Computed values

Formula	Space group	Case	Functional	Remark	Result	measured
tetragonal CePdSb2	P4/nmm, no. 129	-	r²SCAN	-	Bader partial charge averaged over Ce sites 1.51 e; Bader partial charge averaged over Pd sites -0.59 e; Bader partial charge averaged over Sb sites -0.46 e	-
cubic GaIrTiZn	F-43m, no. 216	-	MACE-MPA-0 (machine-learned potential)	-	ΔEf -0.50 eV per atom	-
tetragonal Ni2Si2Zr	I4/mmm, no. 139	-	r²SCAN	-	interband ε2 at 3 eV 14; interband ε2 at 5 eV 9.2	-
Sc3Zr2	C2/c	-	r²SCAN	-	bulk modulus K 71 GPa	-
trigonal Ag2CuPt3	P-3m1, no. 164	(10-11) face, outermost layer a half-occupied layer of Pt, subsurface Ag, Pt and Cu	r²SCAN	-	work function φ 4.96 eV	-
nalipoite (Li2NaO4P)	-	electrons	r²SCAN + SOC	-	thermopower at 900 K for a doping level of 1e+18 cm⁻³ -566 μV K⁻¹; thermopower at 900 K for a doping level of 1e+19 cm⁻³ -369 μV K⁻¹; thermopower at 900 K for a doping level of 1e+20 cm⁻³ -182 μV K⁻¹	-
film of CaZrO3(010) on GaP(110)	-	-	r²SCAN+rVV10	-	separation work 1.14 J m⁻²; shortest interfacial contact distance 1.98 Å; dipole potential step across the interface -1.79 eV	-
L12 Pt3Sn	Pm-3m	-	mTASK	-	N(E) within ~0.2 eV of EF 0.262 states/eV per atom; average electron speed at the Fermi level 3.388 10⁵ m/s	-
cubic AlAu2Hf	Fm-3m, no. 225	-	r²SCAN+D3	-	lattice parameter a 6.541 Å	a = 6.55 Å (Cu2AlMn type, from two-phase alloy of this nominal composition, X-ray powder diffraction)
monoclinic La2SiZn2	C2/m, no. 12	-	r²SCAN	-	Fermi-level density of states 0.73 per eV per atom	-
rhombohedral MgS	R3m, no. 160	P substitutional on S (P_S), site 3a at 0 0 0.31	DD-RSH-CAM	further charges may be stable	(0/1-) thermodynamic transition level above the valence band edge 2.70 eV; (0/1-) thermodynamic transition level below the conduction band edge 2.90 eV	-
Mg2CdZnSe4	I-42m	-	an independent-particle absorption spectrum (r²SCAN+rVV10, shifted to G0W0's gap)	-	calculated absorption onset relative to the band gap 0.02 eV	-
La2Ni3IrP4	P-4m2	-	r²SCAN	-	V/N 15.9 A^3/atom	-
tetragonal HfPt5Sc4	P4/mmm, no. 123	-	r²SCAN	metallic, and in good metals electrons carry most of the heat	B/G 3.41; longitudinal sound velocity 4.05 km/s; S-wave velocity VS 1.86 km/s; average acoustic velocity 2.10 km/s; Debye temperature θD 238 K; glass limit of κ_lat 0.63 W/m-K	-
cubic Br6FLi4Mo	F-43m, no. 216	-	r²SCAN+U+rVV10 shifted to the HSE06 gap	-	absorption threshold for vertical transitions at α = 10 μm⁻¹ 4.38 eV; α_dir(589 nm) 0.00 per μm; η_max of an ideal 0.5 μm thick solar cell (direct transitions only) 0.6 %	-
Rb5KH6	C2/m	-	r²SCAN+rVV10	-	effective mass of electrons at an angle of 10° to the normal of the ab plane 0.47 m_e; me* (10° from [100]) 0.50 m_e; electron effective mass along [010] 0.52 m_e	-
orthorhombic AgBaTe3Y	Cmcm, no. 63	Sr substitutional on Ag (Sr_Ag)	HSE06	-	(1+/0) thermodynamic transition level above the valence band edge 1.33 eV; (1+/0) thermodynamic transition level below the conduction band edge 0.03 eV	-
monoclinic N4NpU2Zr	P2/m, no. 10	-	r²SCAN	-	neptunium 5f occupation number per atom 3.9; band center ε_5f − EF of occupied Np states -1.02 eV; zirconium 4d occupation number per atom 2.3; band center ε_4d − EF of occupied Zr states -3.23 eV; nitrogen 2p occupation number per atom 3.8; band center ε_2p − EF of occupied N states -4.10 eV	-
Na2Mn3O7	P-1	-	Boltzmann equation in r²SCAN+U	-	relative contribution of phonon coherences to the lattice thermal conductivity at room temperature (BTE, r2SCAN+U) 6.58 %; average phonon linewidth-to-frequency ratio at room temperature from the Boltzmann transport equation with r2SCAN+U 1.47 %	-
tetragonal MoNb14Sn	P4/mmm, no. 123	-	r²SCAN	-	real part ε1 of the complex permittivity for 633 nm light -8.3; dielectric loss factor ε″ at 633 nm wavelength 22	-
Ca2Ni2P	C2/c	-	r²SCAN	-	V/N 17.9 A^3/atom	-
monoclinic AgFMoO3	P21/m, no. 11	-	r²SCAN	-	V/N 14.1 A^3/atom	-
Ti3C2Cl2–monolayer WSSe (S side down) interface	-	-	r²SCAN+rVV10	-	unrelaxed separation energy per unit area 0.290 J m⁻²; vertical distance between the monolayer and the surface 3.256 Å; contact work function 4.535 eV; sheet-induced vacuum level shift -0.586 eV	-
monoclinic AgAl5BaNi	C2/m, no. 12	-1.5% uniaxial strain along [010]	r²SCAN	-	distance from Ni to its farthest first-shell neighbor 2.527 Å; mean transverse strain ε_trans 0.279 %	-
Rb2Na3ReO6	C2/m	F on O's site, site 4i at 0.3 0 0.67, in the growth that favours it most	r²SCAN with HSE06 band edges	further charges may be stable	formation energy (charge +1, Fermi level at VBM) -2.00 eV	-
trigonal AsB3PSb	P3m1, no. 156	-2.25% biaxial strain in the (0001) plane	r²SCAN	-	min. optical phonon freq. at Γ (imag. as negative) 107.8 1/cm; mean κ_lat (T = 300 K) 240.1 W/m-K; lattice thermal conductivity perpendicular to the c axis at room temperature 299.5 W/m-K; κL along the c axis at room temperature 121.4 W/m-K; isotropic average of the lattice thermal conductivity tensor at room temperature in the absence of isotopic disorder 286.7 W/m-K	-
monoclinic BrInSb2Se4	C2/m, no. 12	-	r²SCANh	-	calculated energy band gap 1.76 eV	band gap = 1.35 eV (UV-vis diffuse reflectance)
orthorhombic C6H12Cl2GeSe2	Cmc21, no. 36	-	HSE06	-	calculated energy band gap 3.29 eV	-
orthorhombic La2Rh4Sb3	Cmce, no. 64	-	r²SCAN	-	ΔEf -0.87 eV per atom	-
trigonal BaF6Hg2	P-31m, no. 162	-	HSE06	-	calculated energy band gap 4.14 eV	-
orthorhombic Al2CaF2O8Sr5	Fmm2, no. 42	O vacancy (V_O), site 8c at 0 0.15 0.48	HSE06	further charges may be stable	(2+/0) thermodynamic transition level above the valence band edge 3.39 eV; (2+/0) thermodynamic transition level below the conduction band edge 2.60 eV	-
monoclinic Cr2N7Zn5	Cc, no. 9	(11-1) face	r²SCAN	-	surface formation energy 1.24 J m⁻²	-